formula; space group; method; result; experiment
Mg2ScCr3S8; R-3m; r²SCAN; "theoretical density 3.07 g cm⁻³; formation energy with respect to competing phases 21 meV per atom; cohesive energy Ec 4.40 eV/atom"; -
ScRu2RhC; P4/mmm; r²SCAN; "C_abs/V of a small sphere in water (400–700 nm) 7.9 μm²/μm³; C_abs/V of a small sphere in water (700–1350 nm) 4.6 μm²/μm³"; -
wolframite-type ZnWO4; -; r²SCAN; bulk elastic modulus 161 GPa; bulk modulus 145 GPa (wolframite, powder, high-pressure x-ray diffraction)
monoclinic NiP2; C2/c; r²SCAN; mean optical dielectric constant 21.83; -
α-Y; -; optB86b-vdW; c13 24.1 GPa; C13 21 GPa (hcp, single crystal, 300 K)
LaZn3Al; I4mm; r²SCAN; "shortest Zn–Al distance 2.52 Å; nearest-neighbour Zn–Zn distance 2.54 Å; shortest La–Al distance 3.32 Å"; -
Mo2Ni; I4/mmm; r²SCAN; "unscreened Drude plasma energy 6.64 eV; smallest eigenvalue of the unscreened plasma frequency tensor 4.85 eV; lowest volume plasmon energy Ep 10.82 eV; plasmonic FOM (−Re ε/Im ε) at 633 nm 0.16; solar absorptance αs (opaque) 32 %; visible transmittance T_vis at a film thickness of 10 nm 13 %"; -
SrMnOS; Cmc21; r²SCAN; "a-axis electron effective mass 0.57 m0; electron effective mass along the c axis 1.3 m0; electron effective mass me* along the b direction 1.5 m0"; -
Rb4NaPu3O8; C2/m; r²SCAN+U; net magnetic moment μ 0.8 μ_B/atom; -
KMgAs; P4/nmm; r²SCAN; ΔEf -0.9 eV/atom; -
BaPd4B; P6/mmm; r²SCAN; "electric field gradient Vzz at B -0.65 ×10²¹ V/m²; electric field gradient asymmetry η at the boron nucleus 0.00; B NQCC (absolute value) 0.634 MHz; highest NQR transition frequency for B 0.317 MHz"; -
Rb2MnGeCl6; Fm-3m; r²SCAN+U+rVV10 shifted to the HSE06 gap; "direct absorption onset at α = 10 μm⁻¹ 4.15 eV; coefficient of direct absorption for 589 nm light 0.00 per μm; maximum theoretical PV efficiency for a 0.5-micrometer-thick absorber (direct absorption only) 0.6 %"; -